Values from experiment

## Zn3Sb4O6F6 (I-43m, 38 atoms per cell, 293 K, diffraction)
Lab-measured results
unit cell volume: 537.2 Å³

## MgCuGe (AsCuMg type, P4/nmm, Z = 2, single crystal)
Lab-measured results
unit cell volume: 101.1 Å³

## TbB4 (ThB4 type, P4/mbm, Z = 4, neutron powder diffraction)
Lab-measured results
unit cell volume: 204.3 Å³

## Y6Pb8OF32 (R-3, hexagonal axes, 141 atoms per cell, diffraction)
Lab-measured results
unit cell volume: 2021 Å³

## Ga4SnSe7 (Pc, 24 atoms per cell, 293 K, diffraction)
Lab-measured results
unit cell volume: 630.1 Å³

## SnPd2 (Pnma, Z = 4)
Lab-measured results
unit cell volume: 197.7 Å³

## Sc (hcp, P63/mmc, 2 atoms per cell)
Lab-measured results
unit cell volume: 49.32 Å³

## RbLaTa2O7 (tetragonal layered perovskite, P4/mmm, 11 atoms per cell, powder, X-ray diffraction)
Lab-measured results
unit cell volume: 167.5 Å³